formula	space group	case	theory	remark	result	measured
AlNaSiS4	I-4	-	PBEsol	-	calculated direct gap E_g,dir 3.877 eV	-
(110)-oriented Fe3Tb4B6 surface	C2/m	top layer a half-occupied layer of B, then Tb, Tb, 2 B and Fe	r²SCAN	4f moments left out	local magnetic moment of the topmost Fe atoms 2.12 μB	-
LiSbS2	Pnma	-	r2SCAN+D3(BJ)	-	E_onset (α = 10 μm⁻¹) 2.389 eV; optical reflectivity at a wavelength of 589 nm 30.58 %; real part of the complex refractive index at 589 nm 3.471; extinction coefficient at 589 nm 0.096; real part of the complex refractive index at 193 nm 1.448; extinction coefficient at 193 nm 1.718	-
MnNiCa2O6	P312	-	r2SCAN+U	-	mean force-constant self-term for Ca 126 N/m; mean force-constant self-term for Ni 577 N/m; mean force-constant self-term for Mn 497 N/m; mean force-constant self-term for O 215 N/m	-
Ti6C3S2	C2/m	+1% biaxial strain in the (100) plane	PBEsol	-	density of electronic states g(E) within roughly 0.4 eV on either side of the Fermi level 0.507 states/eV per atom; ΔE vs. the undeformed cell 2.266 meV per atom; mean in-plane stress (negative in compression) 2.801 GPa	-
Y2Tl2SSe3	P3m1	-	MS2	doubtful: it includes the strain energy of another functional's geometry	formation energy from the elements -1.5 eV/atom	-
Li4ZnN6H12	C222_1	-	r²SCAN	-	elastic modulus c44 16.8 GPa; elastic modulus c55 13.6 GPa; elastic modulus c66 15.8 GPa	-
Ag3TaSe3S	R3m	-	r2SCAN+rVV10	-	hole effective mass in the ab plane 0.85 m_0; hole effective mass along the c axis 0.90 m_0	-
PtBa2P2	C2/m	-	r2SCAN+rVV10	-	absorption cross section per unit volume of a small sphere in water from 400 to 700 nm 15 μm²/μm³; absorption cross section per unit volume of a small sphere in water from 700 to 1350 nm 7.3 μm²/μm³	-
Sc4PbSe3	I4/mmm	-	r²SCAN	-	ρ_calc 5.89 g/cm³; decomposition energy (negative if stable) 60 meV per atom; crystal binding energy relative to isolated atoms 4.79 eV/atom; density of states at the Fermi level 0.45 per eV per atom	-
corundum-type dititanium trioxide	R-3c	-	PBE+D3	-	formation energy from the elements -2.9 eV/atom	formation enthalpy -1537 kJ/mol (298 K)
CuTeSe4	P2/c	-	r2SCAN+rVV10	-	L* value 73; a* 0.00; b* value 2; C*_ab 2	-
VThN2	Pnma	-	r²SCAN	-	maximum local magnetic moment 1.35 μB; magnetic polarization J 0.00 T; absolute spin polarisation at the Fermi level 0.00 %; magnetic energy difference ΔE = E_other − E_FM (lowest-energy other order) -98 meV per magnetic atom	-
PtBaS3	P6_3/mmc	-	MN15-L	-	electron effective mass m* 0.42 m_0	-
Y8SiTe4Se3	R-3m	-	HSE06	-	calculated E_g (with SOC) 0.00 eV	-
Zr3S	Cmcm	-	r²SCAN	-	principal EFG component V_zz at the S site 1.98 ×10²¹ V/m²; electric field gradient asymmetry η at the sulfur nucleus 0.36; absolute value of eQV_zz/h at the sulfur nucleus 3.32 MHz; maximum sulfur nuclear quadrupole resonance (NQR) frequency 1.70 MHz	-
InAuZr	P6_3/mmc	-	PET-OMAD-S (machine-learned potential)	-	softest optical mode frequency at q = 0 (negative if unstable) 47.63 cm-1	-
CuTiSn2S5	Cmc21	-	r2SCAN+rVV10	-	elastic modulus c44 13.7 GPa; elastic modulus c55 21.3 GPa; elastic modulus c66 20.2 GPa	-
Cr2MnO8	P-3	-	r2SCAN+U+rVV10	-	monolayer total magnetic moment 3 μB per formula unit; layer height h from lowest to highest nucleus 6.39 Å; lattice strain on going from bulk to free-standing monolayer -0.7 %; center-to-center distance between adjacent layers in the bulk 6.62 Å; shortest interlayer contact 2.88 Å	-
Zr3C2	C2/m	-	r²SCAN	-	interband contribution to ε_2 at 3 eV 9.3; interband contribution to ε_2 at 5 eV 9.2	-
LiNbO3-type zinc metagermanate	R3c	positive charge carriers (holes)	r2SCAN + SOC	-	peak τ-scaled power factor σS²/τ at 300 K 19 ×10¹⁰ W/(m K² s); peak τ-scaled power factor σS²/τ at 600 K 40 ×10¹⁰ W/(m K² s); peak τ-scaled power factor σS²/τ at 900 K 51 ×10¹⁰ W/(m K² s)	-
fergusonite lanthanum orthoniobate	C2/c	+1.2% (001) biaxial strain	r²SCAN	-	volume per atom 14 Å^3/atom	unstrained LaNbO4 (C2/c): volume 13.95 Å³/atom (diffraction)
CuRhCaSr	Amm2	-	r²SCAN	-	mean net atomic charge of Sr from Bader analysis 1.24 e; mean net atomic charge of Ca from Bader analysis 1.30 e; mean net atomic charge of Rh from Bader analysis -1.62 e; mean net atomic charge of Cu from Bader analysis -0.92 e	-
Mg3Pt4Zn	I4/mmm	-	r²SCAN	-	Mg–Pt nearest-neighbor distance 2.69 Å; Pt–Zn nearest-neighbor distance 2.69 Å	-